Calculated properties

formula, space group, case, method, remark, result, observed
In2ZnTe3Se, "P1, no. 1", "indium-site magnesium, 1a site (0.48, 0.52, 1.0), most favorable growth conditions for the defect", r2SCAN+rVV10 with HSE06 band edges, -, formation energy with Fermi level at valence band top (charge 0) 1.44 eV; formation energy with Fermi level at valence band top (charge -1) 1.48 eV, -
Bi3AuNi, "P21/m, no. 11", sheared by +6.75% between the [010] and [001] axes, PBEsol, without LO-TO splitting, highest zone-center phonon frequency 214 cm-1, -
Zn3Al2Ge3P8, P-4, -, r²SCAN, -, shear modulus 54 GPa; Young's modulus 134 GPa, -
PuPdTlSe3, "Cmcm, no. 63", -, r2SCAN+rVV10, -, calculated band gap with spin-orbit coupling 0.00 eV, -
Ba2AlSnSe5, Cmc21, -, r2SCAN+rVV10, -, "electrons per atom (filled shells, Se 4p) 4.9; band centre from the Fermi level (filled shells, Se 4p) -2.59 eV", -
PbFCl-type NdSF, -, neodymium vacancy, r2SCAN with HSE06 band edges, further charges may be stable; 4f levels left out, transition level above valence band (+1/-1) 1.03 eV; transition level below conduction band (+1/-1) 1.13 eV; transition level above valence band (-1/-2) 1.18 eV; transition level below conduction band (-1/-2) 0.98 eV; transition level above valence band (-2/-3) 1.24 eV; transition level below conduction band (-2/-3) 0.92 eV, -
Nb3Se3S, "P63/m, no. 176", -, r²SCAN, -, mean Bader charge (Nb) 1.28 e; mean Bader charge (Se) -0.85 e; mean Bader charge (S) -1.27 e, -
YGe3 (1 1 1) surface, "Cmcm, no. 63", -, LDA, -, work function 3.91 eV, -
alpha-VSr2O4 (1 1 0) surface, -, terminated by a half layer of O over Sr2VO2, r²SCAN, -, tensile surface stress averaged over directions 0.6 N/m, -
ScGdO3, "P63/mmc, no. 194", -, MACE-MPA-0 (machine-learned potential), without LO-TO splitting, highest zone-center phonon frequency 625 cm-1, "ScGdO3 (Pnma): highest zone-centre phonon = 669 cm⁻¹ (single crystal, polarized Raman scattering at room temperature)"
V6SrO11 (10-10) surface, "P63/mmc, no. 194", terminated by SrVO2 (out of SrVO4) over O, r²SCAN, -, work function 3.54 eV, -
LuZrTi2P2, I4mm, -, MACE-MPA-0 (machine-learned potential), without LO-TO splitting, highest zone-center phonon frequency 331 cm-1, -
Ga, Cmcm, no spin, r²SCAN, -, density 5.78 g/cm³; cohesive energy 2.83 eV/atom; states at Fermi level 0.157 per eV per atom, "Ga (Cmce): cohesive energy = 2.819 eV per atom (sublimation enthalpy at 298 K); Ga (complex, Cmce): density = 5.91 g/cm³ (298 K)"
TaC(100) [Fm-3m]/Ta2Ni(101) [I4/mcm] interface, -, -, r2SCAN+rVV10, -, work of separation 3.99 J/m²; shortest distance across 2.00 Å; contact potential -0.79 eV, -
MgB12C2, Imma, "B vacancy, site 8h at 0 0.09 0.68", r2SCAN with HSE06 band edges, -, zero phonon line (hole capture at charge -1) 1.84 eV; relaxation energy (hole capture at charge -1) 0.29 eV; mean phonon energy (hole capture at charge -1) 64 meV; emission peak if radiative (hole capture at charge -1) 1.55 eV, -
Mg3Ni3MnO8, R-3m, -, r2SCAN+U, -, formation energy -2.11 eV/atom, -
AgIn2Ga2, P4/mbm, -, r²SCAN, -, nearest neighbours (Ga–Ga) 2.62 Å; nearest neighbours (Ag–Ga) 2.71 Å; nearest neighbours (In–Ga) 2.89 Å, -
ScAgBaSe3, "P21/m, no. 11", -, r2SCAN+rVV10, -, bulk modulus 50 GPa, -
Yb2Ge2O7, "Fd-3m, no. 227", -, r²SCAN, -, "electrons per atom (filled shells, Yb 5d) 1.1; band centre from the valence band top (filled shells, Yb 5d) -3.31 eV; electrons per atom (filled shells, Yb 4f) 13.1; band centre from the valence band top (filled shells, Yb 4f) -1.33 eV; electrons per atom (filled shells, Ge 4s) 0.6; band centre from the valence band top (filled shells, Ge 4s) -7.67 eV", -
Sn2La6Ge, "Amm2, no. 38", -, r²SCAN, -, log moment slope with log volume 2.37; hydrostatic bulk modulus 48.9 GPa, -
FeSi, -, "(110)-oriented film, ca. 14 Å thick", TASK, -, work function 4.65 eV, -
Ca2Ni2Ga3, C2/m, -, r²SCAN, -, field gradient Vzz (Ca) -3.44 ×10²¹ V/m²; field gradient's asymmetry (Ca) 0.55; quadrupole coupling size (Ca) 3.39 MHz; highest NQR line (Ca) 0.703 MHz; field gradient Vzz (Ni) 2.97 ×10²¹ V/m²; field gradient's asymmetry (Ni) 0.92, -
2H-CoAgO2, -, temperature: 300, HSE06, -, lattice thermal conductivity in its best direction at 300 K by the Boltzmann equation in HSE06 99.72 W/(m K); mean lattice thermal conductivity with one isotope of each element at 300 K by the Boltzmann equation in HSE06 83.40 W/(m K); share of the heat-carrying phonons' scattering that is by four-phonon collisions at 300 K by the Boltzmann equation in HSE06 9.0 %; free path beyond which half of the heat is carried at 300 K by the Boltzmann equation in HSE06 100.6 nm; lattice thermal conductivity along a at 300 K by the Boltzmann equation in HSE06 99.72 W/(m K); lattice thermal conductivity along b at 300 K by the Boltzmann equation in HSE06 99.72 W/(m K), -
ordered InTe0.5Se0.5, "P-3m1, no. 164", "nanosheet, 2 layers thick", TASK, -, hole mass (harmonic mean over directions) 2.682 m_e, -